formula, source, cell volume [Å³]
"CsAgO (I-4m2, Z = 8, diffraction)", experimental, 647
"LiB2H8C2NOF6 (Cmcm, Z = 4, 100 K, diffraction)", experimental, 787
"LuAlB4 (Pbam, Z = 4, diffraction)", experimental, 235
"ScCuS2 (P3m1, Z = 1, diffraction)", experimental, 74
"MnTe (wurtzite, P63mc, Z = 2, 298 K)", experimental, 127
"EuGa2Se4 (Fddd, Z = 32, diffraction)", experimental, 5860
"Fe5Si3 (D8_8, P63/mcm, 16 atoms per cell)", experimental, 187
"PbZrO3 (cubic perovskite, Pm-3m, Z = 1, 520 K)", experimental, 72
"LiH (rock-salt, Fm-3m, 8 atoms per cell, single crystal, 298 K, 7LiH isotopic composition, x-ray diffraction)", experimental, 68
"Cs2MoCl6 (Fm-3m, 36 atoms per cell, single crystal, 293 K, single-crystal X-ray diffraction)", experimental, 1060
"Ni2MnGe (L2_1 Heusler, cubic, Fm-3m, 16 atoms per cell, 300 K, x-ray diffraction)", experimental, 197
"Mg17La2 (Th2Ni17 type, P63/mmc, Z = 2)", experimental, 952
"Zr3AlC2 (P63/mmc, Z = 2, XRD)", experimental, 192
"Na7CeW10ClO65 (Imm2, 168 atoms per cell, diffraction)", experimental, 3100
"ZnH3C2SN3O4 (P-1, 56 atoms per cell, 291 K, diffraction)", experimental, 603
"SnC4H12S2Cl4 (P21/c, 46 atoms per cell, 173 K, diffraction)", experimental, 632
"Sr6Co5O15 (R32, hexagonal axes, Z = 3, diffraction)", experimental, 994
"LaAuPb (CaIn2 type, P63/mmc, 6 atoms per cell, X-ray powder diffraction)", experimental, 158
"Ge3N4 (β, P63/m, 14 atoms per cell)", experimental, 172
"K3SbTe3 (P213, Z = 4, diffraction)", experimental, 1120
"SnSb2Te4 (R-3m, hexagonal axes, Z = 3, powder X-ray diffraction at room temperature)", experimental, 664
"MgV2O4 (spinel, Fd-3m, 56 atoms per cell)", experimental, 596
"PbFe12O19 (M-type hexagonal ferrite, P63/mmc, 64 atoms per cell)", experimental, 689
"AsSe (P21/c, 32 atoms per cell, diffraction)", experimental, 853
"Zn3N2 (anti-bixbyite type, Ia-3, 80 atoms per cell)", experimental, 931
"RbCaF3 (cubic perovskite, Pm-3m, Z = 1, X-ray powder diffraction)", experimental, 88
"Li (R-3m, hexagonal axes, 9 atoms per cell, 20 K, diffraction)", experimental, 190
"UAl3 (AuCu3-type cubic, Pm-3m, Z = 1, quoted from earlier work)", experimental, 78
"NaSr4B3N6 (Im-3m, 28 atoms per cell, diffraction)", experimental, 434
"Na3PS4 (tetragonal, P-421c, 16 atoms per cell, diffraction)", experimental, 342
"AgO (tetragonal, I41/a, Z = 16, neutron powder diffraction)", experimental, 426
"Cu3VS4 (H2_4, P-43m, Z = 1, diffraction)", experimental, 156